r2SCAN+DMFT at 600 K with a fixed double counting run on oP10-iron tetraboride (FeB4) finished: smaller of the magnetic-ion shares of the valence and conduction band edge states in DMFT, taken as 0 when no gap exists or a wide band sets it = 0.00 %, electronic heat capacity coefficient by DMFT = 4.25 mJ/(mol K²) [measured: Sommerfeld coefficient 10.2 mJ/(mol K²) (from the specific heat)]
r2SCAN+DMFT at 600 K with a fixed double counting run on Sc8Ti10N21 (space group Cm) finished: smaller of the magnetic-ion shares of the valence and conduction band edge states in DMFT, taken as 0 when no gap exists or a wide band sets it = 0.00 %, electronic heat capacity coefficient by DMFT = 8 mJ/(mol K²)
r2SCAN+DMFT at 600 K with a fixed double counting run on NiPt (space group R-3m), double counting: fixed, bands: r2scan, kelvin: 600 finished: smaller of the magnetic-ion shares of the valence and conduction band edge states in DMFT, taken as 0 when no gap exists or a wide band sets it = 0.00 %, electronic heat capacity coefficient by DMFT = 18.8 mJ/(mol K²) [measured: Pt0.5Ni0.5 (alloy, disordered fcc, Fm-3m): Sommerfeld coefficient 12.81 mJ/(mol K²) (polycrystal, disordered, low-temperature specific heat)]
PBEsol+DMFT at 600 K with a fixed double counting run on titanium carbide TiC₈ (space group P6/mmm), double counting: fixed, bands: pbesol, kelvin: 600 finished: smaller of the magnetic-ion shares of the valence and conduction band edge states in DMFT, taken as 0 when no gap exists or a wide band sets it = 0.00 %, electronic heat capacity coefficient by DMFT = 24.3 mJ/(mol K²)
PBEsol+DMFT at 600 K with a fixed double counting run on gadolinium nickel phosphide Gd₂Ni₈P (space group Amm2) finished: smaller of the magnetic-ion shares of the valence and conduction band edge states in DMFT, taken as 0 when no gap exists or a wide band sets it = 0.00 %, electronic heat capacity coefficient by DMFT = 30 mJ/(mol K²)
PBEsol+DMFT at 600 K with a fixed double counting run on zirconium molybdenum carbide Zr₂Mo₂C₃ (space group R3̄m), double counting: fixed, bands: pbesol, kelvin: 600 finished: smaller of the magnetic-ion shares of the valence and conduction band edge states in DMFT, taken as 0 when no gap exists or a wide band sets it = 0.00 %, electronic heat capacity coefficient by DMFT = 9.121 mJ/(mol K²)
r2SCAN+DMFT at 600 K with a fixed double counting run on titanium niobium carbide Ti₅NbC₃ (space group C2/m), double counting: fixed, bands: r2scan, kelvin: 600 finished: smaller of the magnetic-ion shares of the valence and conduction band edge states in DMFT, taken as 0 when no gap exists or a wide band sets it = 0.00 %, electronic heat capacity coefficient by DMFT = 15.48 mJ/(mol K²)
PBEsol+DMFT at 600 K with a fixed double counting run on calcium iron arsenide (CaFe2As2) (space group I4/mmm) finished: smaller of the magnetic-ion shares of the valence and conduction band edge states in DMFT, taken as 0 when no gap exists or a wide band sets it = 0.00 %, electronic heat capacity coefficient by DMFT = 35.5 mJ/(mol K²) [measured: Sommerfeld coefficient 5.4 mJ/(mol K²) (single crystal, relaxation calorimetry)]
r2SCAN+DMFT at 600 K with a fixed double counting run on Co5Ge3 (space group C2/c) finished: smaller of the magnetic-ion shares of the valence and conduction band edge states in DMFT, taken as 0 when no gap exists or a wide band sets it = 0.00 %, electronic heat capacity coefficient by DMFT = 25.6 mJ/(mol K²)
PBEsol+DMFT at 600 K with a fixed double counting run on CaCoSi2 (space group Cmcm), double counting: fixed, bands: pbesol, kelvin: 600 finished: smaller of the magnetic-ion shares of the valence and conduction band edge states in DMFT, taken as 0 when no gap exists or a wide band sets it = 0.00 %, electronic heat capacity coefficient by DMFT = 6.16 mJ/(mol K²)
PBEsol+DMFT at 600 K with a fixed double counting run on Ti2V11Al3 (space group Pm-3m), double counting: fixed, bands: pbesol, kelvin: 600 finished: smaller of the magnetic-ion shares of the valence and conduction band edge states in DMFT, taken as 0 when no gap exists or a wide band sets it = 0.00 %, electronic heat capacity coefficient by DMFT = 91 mJ/(mol K²)
r2SCAN+DMFT at 600 K with a fixed double counting run on Ni-Pt compound NiPt₂ (space group Pnma) finished: smaller of the magnetic-ion shares of the valence and conduction band edge states in DMFT, taken as 0 when no gap exists or a wide band sets it = 0.00 %, electronic heat capacity coefficient by DMFT = 16.5 mJ/(mol K²)